As measured, Rb (Im-3m) has a volume of 88.70 Å³/atom (90 K, diffraction).
Task: estimate the PET-OMat-S (machine-learned potential) result for Rb [I4/mmm].
Answer: cell volume per atom 90.3 Å³/atom

Experimentally, Ce3InC (Pm-3m) has a volume of 26.87 Å³/atom (diffraction).
Q: What does r2SCAN+rVV10 give for Ce3InC [Pm-3m]?
A: The cell volume per atom is 25.2 Å³/atom.

Q: What does PET-OMAD-S (machine-learned potential) give for ZrVMoGa4 [I-4m2]?
A: The cell volume per atom is 15.4 Å³/atom.

When ZnS (F-43m) is measured, the volume is 19.09 Å³/atom (diffraction).
Q: What does AFQMC give for zinc-blende ZnS [F-43m]?
A: The cell volume per atom is 19.7 Å³/atom.

Q: What does r2SCAN meta-GGA give for MgGa2Te4 [I-4]?
A: The cell volume per atom is 32.7 Å³/atom.

When SnSe (Fm-3m) is measured, the volume is 27.27 Å³/atom (diffraction).
Task: estimate the r2SCAN+rVV10 result for α-SnSe.
Answer: cell volume per atom 27.3 Å³/atom

Task: estimate the r2SCAN+rVV10 result for K4CrPu3S8 [R-3m].
Answer: cell volume per atom 25.2 Å³/atom

Task: estimate the r2SCAN+D3(BJ) result for SeTe2 [P1] (+0.5% biaxial strain in the (001) plane).
Answer: cell volume per atom 32.0 Å³/atom

Task: estimate the r2SCAN meta-GGA result for PtAu2Zn [P4mm].
Answer: cell volume per atom 15.9 Å³/atom

Q: What does HSE06 hybrid DFT give for Rb2O8IBr [I-4m2] (at 10 GPa)?
A: The cell volume per atom is 15.5 Å³/atom.

Task: estimate the r2SCAN meta-GGA result for Sc6MgNi2 [Immm].
Answer: cell volume per atom 20.7 Å³/atom

Task: estimate the rev-vdW-DF2 result for LuInCl6 [C2].
Answer: cell volume per atom 27.4 Å³/atom

Task: estimate the r2SCAN meta-GGA result for OsGeSi [Cmce].
Answer: cell volume per atom 15.0 Å³/atom

Task: estimate the HSE06 hybrid DFT result for TaWNi [Ima2].
Answer: cell volume per atom 14.6 Å³/atom

Task: estimate the PBEsol+D3(BJ)-ATM result for RbMgH2Cl [P4/mmm].
Answer: cell volume per atom 17.6 Å³/atom

Task: estimate the r2SCAN meta-GGA result for HfPt2Zn3 [P6/mmm].
Answer: cell volume per atom 15.8 Å³/atom